LiAm2O3 in No. 71
functional: r2SCAN meta-GGA
electronic DOS at the Fermi energy: 0.67 per eV per atom

ScPd2Ni in No. 123, NSP calculation
functional: DFT (PBEsol)
theoretical band gap: 0.00 eV

Hf3AlC in Cmcm, (010) surface
functional: r2SCAN meta-GGA
E_surf: 2.09 J m-2

TiO2(110) [P4_2/mnm] deposited on tetragonal CdGeAs2(101)
functional: r²SCAN+rVV10
work of separation: 0.449 J m-2
shortest distance across the interface: 2.33 Å
interfacial dipole: 0.390 eV

Y2AgIn8 in No. 123
functional: r2SCAN meta-GGA
remark: metallic, and in good metals electrons carry most of the heat
K/μ: 2.58
vl: 3.50 km/s
shear wave velocity: 1.77 km/s
vm: 1.98 km/s
θD: 203 K
minimum lattice thermal conductivity: 0.46 W/(m K)

Sn in Cmcm
functional: DFT (PBEsol)
D(E) averaged from about 0.4 eV below to about 0.4 eV above EF: 0.094 states/eV per atom
Voigt–Reuss–Hill shear modulus: 17.79 GPa
Hill-averaged Young's modulus: 45.84 GPa
Hill-averaged Poisson ratio: 0.288
Vickers hardness predicted by an empirical model: 2.686 GPa
polycrystalline longitudinal elastic wave velocity vl: 3.380 km/s
experiment: Sn (I41/amd): Young's modulus = 55 GPa (polycrystal, rolled), Poisson's ratio = 0.36, longitudinal speed of sound = 3390 m/s (polycrystal); Sn (bct, I41/amd): Vickers hardness = 5 kgf/mm² (annealed); Sn (β, I41/amd): shear modulus = 18 GPa

CeAgO in P4/nmm
functional: DFT (PBEsol)
lowest optical phonon frequency at Γ (imaginary shown as negative): 59.81 cm^-1

hexagonal Mn3Sn in P63/mmc
functional: r2SCAN meta-GGA
minimum Mn–Mn interatomic distance: 2.79 Å
shortest Mn–Sn distance: 2.87 Å

Y3IrIn3Si2 in P-62m
functional: r2SCAN meta-GGA
n(Y 4d) per atom summed over filled states: 2.1
Y 4d-band center vs. EF (occupied states): -2.73 eV
n(Ir 5d) per atom summed over filled states: 8.1
Ir 5d-band center vs. EF (occupied states): -2.84 eV
n(In 5s) per atom summed over filled states: 1.0
In 5s-band center vs. EF (occupied states): -6.77 eV

c-BN
functional: r2SCAN meta-GGA
root-mean-square displacement of B along one axis at 298 K: 0.048 Å
root-mean-square displacement of N along one axis at 298 K: 0.044 Å

KTaO3/LaxBi1−xScO3 (x = 0.5) heterostructure, pseudomorphic on PbSn0.5Ti0.5O3(001)
functional: a dielectric-dependent hybrid + SOC
valence band offset ΔEv (positive if lower in La0.5Bi0.5ScO3): -0.914 eV
theoretical band gap of KTaO3: 3.742 eV
theoretical band gap of La0.5Bi0.5ScO3: 3.824 eV

CsLiB2Cl8 in No. 148
functional: r²SCAN+rVV10
effective mass of conduction electrons within the a–b plane: 1.4 m_0
me*[001]: 9.5 m_0

monoclinic ZrO2 in P21/c, Cl on O's site next to Ga on Zr's site
functional: HSE06 hybrid DFT
remark: the host may rearrange around Cl_O–Ga_Zr(+4)
metastable (4+/3+) level relative to the valence band maximum: 1.07 eV
metastable (4+/3+) level's depth below the conduction band minimum: 4.13 eV

Tl3FeCl5 in No. 97
functional: r²SCAN+U+rVV10
bulk modulus B: 24 GPa

(001)-oriented Ir8Rh2Co surface in No. 12, 11.6 Å thin film
functional: r²SCAN-L
remark: doubtful: the run may have ended in a false, metastable or unconverged electronic or spin state
E_vac − EF: 4.80 eV

La2IrAu in No. 166
functional: r2SCAN meta-GGA
free-carrier plasma frequency: 3.36 eV
rms Fermi velocity ⟨v_F²⟩^(1/2): 5.50 ×10⁵ m/s
product of resistivity and mean free path: 26.0 ×10⁻¹⁶ Ω m²
smallest intraband plasma frequency: 3.17 eV
maximum plasma frequency: 3.71 eV
ρλ along the most favorable axis: 21.0 ×10⁻¹⁶ Ω m²

LaCuZnIn in No. 216
functional: r2SCAN meta-GGA
shortest Cu–In distance: 3.01 Å
shortest La–Cu distance: 3.01 Å
shortest La–Zn distance: 3.01 Å

NbMo in P4/nmm
functional: r2SCAN meta-GGA
Nb 4d projected DOS at the Fermi level (states/eV per Nb atom): 0.51
Mo 4d projected DOS at the Fermi level (states/eV per Mo atom): 0.41

Pd6SnSb in No. 123
functional: r2SCAN meta-GGA
electronic DOS at the Fermi energy: 0.45 per eV per atom

K3NaRe2O9 in No. 194
functional: r2SCAN meta-GGA
effective mass of conduction electrons within the a–b plane: 6.7 m_0
me*[001]: 1.5 m_0

CsAgPb2Br6 in No. 146
functional: r²SCAN+rVV10
E_above_hull: 81 meV atom⁻¹
atomisation energy per atom: 2.99 eV per atom
D_calc: 5.26 g cm⁻³
energy of formation including the spin-orbit interaction: -1.026 eV per atom

Sr7GdAg8SiO4(AsO4)7 in Cm
functional: r2SCAN meta-GGA
remark: the magnetic order is undecided
net magnetization: 0.12 μ_B/atom

Ti3Mn2Pd in No. 123
functional: r2SCAN meta-GGA
volume-normalized absorption cross section of a small nanosphere in water (400–700 nm): 8.4 μm²/μm³
volume-normalized absorption cross section of a small nanosphere in water (700–1350 nm): 3.4 μm²/μm³

Ca2ZnGa3 in Cm
functional: r2SCAN meta-GGA
ε″ (interband, 3 eV): 17
ε″ (interband, 5 eV): 4.8